1. monoclinic RbSnCl₃ (rubidium tin trichloride) (space group P2₁/m), (100)-oriented surface, 22.0 Å slab: vdW-DF3-opt2 surface ionization potential (IP) 6.01 eV
2. monoclinic C₈H₆Cl₃NO (space group Pc): r2SCAN+rVV10 hole effective mass along a 1.9 mₑ, hole effective mass along the b axis 24 mₑ, hole effective mass mh* normal to the (001) plane 31 mₑ
3. trigonal NbVCSe₂ (space group P3m1): r2SCAN+rVV10 (remark: metallic, and in good metals electrons carry most of the heat) bulk/shear modulus ratio 1.48, longitudinal acoustic velocity 4.55 km/s, shear wave velocity 2.71 km/s, average sound speed v_avg 3.01 km/s, Debye temperature 354 K, κph,min 0.87 W/m·K
4. hexagonal RbCr₃F₉ (space group P6/mmm): r2SCAN+U EFG Vzz (Rb) 2.66 ×10²¹ V/m², rubidium electric field gradient (EFG) asymmetry parameter 0.00, Rb NQCC (absolute value) 8.58 MHz, highest ν_NQR(Rb) 4.29 MHz, EFG Vzz (Cr) -5.00 ×10²¹ V/m², chromium electric field gradient (EFG) asymmetry parameter 0.27
5. tetragonal Ta₃P (space group I4̄2m): r2SCAN+rVV10 atomic volume 16.1 A^3/atom [observed: Ta3P (P42/n): volume = 16.15 Å³/atom (diffraction)]
6. hexagonal CaNi₂Ga (space group P6₃/mmc): r2SCAN meta-GGA calculated E_gap 0.00 eV
7. C13H10BrN3O3 (space group P-1): r2SCAN + spin-orbit coupling spin splitting of the valence band 0.00 meV, spin-splitting parameter α of the valence band 0.00 eV Å, magnitude of the conduction-band spin splitting 0.00 meV, spin-splitting strength α in the conduction band 0.00 eV Å
8. triclinic Zn₄SeS₃F₄ (space group P1): r2SCAN+D3(BJ) lowest optical phonon frequency at Γ (imaginary shown as negative) 28.86 cm⁻¹, average high-frequency dielectric constant 3.501, static refractive index n(0) averaged over directions 1.871